Simulation summary

1. rock salt NaBr (Fm-3m): PBE0 (remark: without LO-TO splitting) highest-frequency Γ mode without LO–TO splitting 128 1/cm [lab value: NaBr (Fm-3m): highest zone-centre phonon 135 cm⁻¹ (film, far-infrared transmission)]
2. titanium indium gallium carbide Ti4InGaC2 (P-6m2): r2SCAN average imaginary part of the interband relative permittivity (800–2500 nm) 24
3. amorphous aluminum scandium silicon oxide (Al0.54Sc0.23Si0.23O1.615): a learned potential dens. 2.968 g/cm³, total atom concentration 81.711 atoms/nm³, average cation coordination 4.663
4. hafnium manganese arsenide HfMnAs2 (P-6m2): r2SCAN main component Vzz of the EFG tensor at Hf -10.8 ×10²¹ V/m², ηQ(Hf) 0.00, unsigned quadrupole coupling constant (QCC) of Hf 883 MHz, maximum hafnium nuclear quadrupole resonance (NQR) frequency 189 MHz, main component Vzz of the EFG tensor at Mn -0.89 ×10²¹ V/m², ηQ(Mn) 0.00
5. In3AlP2As2 (P3m1), -4.5% uniaxial deformation along [1-100]: GFN1-xTB (tight binding) lowest zone-centre optic mode frequency (negative when imaginary) 17.63 1/cm
6. lanthanum yttrium bismuth selenide LaYBiSe (Cm): PET-MAD-S 1.6 (machine-learned potential) atomic volume 30.0 Å³/atom
7. Y2NiRh3Ga4 intermetallic (P-4m2): r2SCAN G 30.4 GPa, tensile modulus 84.8 GPa, Poisson's ratio ν 0.39, crystallographic density Dx 7.91 g/cm³, B 133 GPa, universal elastic anisotropy (AU) 0.42
8. Nd2GeO5 (P21/c): r2SCAN (remark: 4f levels left out) E_above_hull 0.0 meV atom⁻¹, crystallographic density Dx 6.31 g/cm³ [lab value: Nd2GeO5 (phase not stated): density 6.55 g/cm³]
9. Ba2Bi intermetallic (I4/mmm): r²SCAN+rVV10 Re(ε) at 633 nm 12, ε2 at 633 nm 9.0
10. rubidium thallium indium bromide RbTl2InBr6 (R-3): HSE06 calculated Eg 3.75 eV
11. scandium nickel copper carbide Sc2NiCuC (P4/mmm): r2SCAN interband part of Im ε(ω) at a photon energy of 0.5 eV 25, interband part of Im ε(ω) at a photon energy of 0.75 eV 24, interband part of Im ε(ω) at a photon energy of 1 eV 21, interband part of Im ε(ω) at a photon energy of 1.25 eV 15, interband part of Im ε(ω) at a photon energy of 1.5 eV 13, interband part of Im ε(ω) at a photon energy of 2 eV 15
12. potassium gold sulfide KAuS (Pnma): HSE06 calculated minimum direct band gap 3.055 eV
13. monolayer GaTe on Pt3Sn(111): r²SCAN+rVV10 unrelaxed W_sep 0.914 J/m2, interlayer distance 2.717 angstrom, WF of the contact 5.178 eV, ΔE_vac on adding the sheet -0.906 eV
14. platinum titanium selenide PtTiSe4 (P2/m): r²SCAN+rVV10 nearest-neighbour Pt–Se distance 2.52 angstrom, nearest-neighbour Ti–Se distance 2.55 angstrom
15. Sc3Ni4Al intermetallic (R-3m): r2SCAN formation energy from the elements -0.52 eV/atom
16. baddeleyite-type TaON, C atom occupying an O lattice site, in the growth regime where the defect forms most readily: r²SCAN with HSE06 band edges (remark: further charges may be stable) formation energy with the Fermi level at midgap 3.23 eV
17. hafnium tungsten silicide HfWSi (Pnma): PBEsol lowest zone-centre optic mode frequency (negative when imaginary) 98.26 1/cm
18. SnGe3Te4 (R3m), (11-20) surface plane: r²SCAN+rVV10 surface energy γ 0.42 J/m2
19. LaPdIn2 intermetallic (Cmcm), neutral In vacancy defect, In-rich: r2SCAN formation energy of the unrelaxed defect 1.77 eV, change in total magnetization 0.0 μ_B
20. Fe3CoPd12 (P4/mmm): r2SCAN per-atom electron population of the occupied Fe(3d) states 6.3, barycentre of the filled part of the Fe 3d band referenced to the Fermi energy -4.10 eV, per-atom electron population of the occupied Co(3d) states 7.5, barycentre of the filled part of the Co 3d band referenced to the Fermi energy -2.67 eV, per-atom electron population of the occupied Pd(4d) states 9.3, barycentre of the filled part of the Pd 4d band referenced to the Fermi energy -2.95 eV
21. Sc3As2S (P-3m1): r²SCAN, from the Fermi surface average plasma frequency 4.26 eV
22. zirconium ruthenium antimonide ZrRuSb (F-43m): r2SCAN density of states within about 0.4 eV of the Fermi energy 1.080 states/eV per atom
23. BeCdHgSe3 (P3m1), +1% biaxial strain in the (0001) plane: r2SCAN calculated minimum direct band gap 0.728 eV
24. cubic aluminum phosphide (100) with a kesterite Cu2ZnGeTe4(001) overlayer: r²SCAN+rVV10 with HSE06 band edges valence band offset ΔEv (positive if lower in the substrate) 0.87 eV, conduction band offset ΔEc (positive if lower in the substrate) -1.00 eV
25. hafnium tin selenide HfSn2Se6 (R-3), under 2 GPa: HSE06+D3(BJ) lowest zone-centre optic mode frequency (negative when imaginary) 38.07 1/cm
26. cubic titanium nitride (100)/rhombohedral strontium cyanamide (01-12) interface: r²SCAN+rVV10 smallest cross-interface atomic separation 2.22 angstrom, dipole-induced potential shift at the interface 0.95 eV
27. Rh4Co6NiRu intermetallic (P-1): PET-OMat-S (machine-learned potential) formation energy from the elements 0.08 eV/atom
28. rubidium sodium gallium phosphide Rb4NaGaP2 (Ibam): PBEsol crystallographic density Dx 2.52 g/cm³, energy above the convex hull of competing phases 45 meV atom⁻¹, total density of states (TDOS) at EF 0.28 per eV per atom
29. La2CuSi (Amm2): r2SCAN saturation magnetization 0.099 T, spin polarisation at the Fermi level 31 %
30. CoGaGe2 (Cmcm): r2SCAN 400–700 nm absorption cross section per volume of a sphere in water in the small-particle limit 7.5 μm²/μm³, 700–1350 nm absorption cross section per volume of a sphere in water in the small-particle limit 3.1 μm²/μm³
31. Sr2SmCu2TaO8 (P4/mmm): r²SCAN+U average QTAIM atomic volume of Sr 16.7 Å3, average QTAIM atomic volume of Sm 14.4 Å3, average QTAIM atomic volume of Cu 9.6 Å3, average QTAIM atomic volume of Ta 8.6 Å3, average QTAIM atomic volume of O 12.8 Å3
32. Nd3NS3 (Pnma), start: r²SCAN: G₀W₀@r²SCAN (remark: 4f levels left out) lowest direct Eg^QP (G0W0 from r2SCAN) 2.46 eV, ΔEg (direct minus fundamental, G0W0 from r²SCAN) 0.00 eV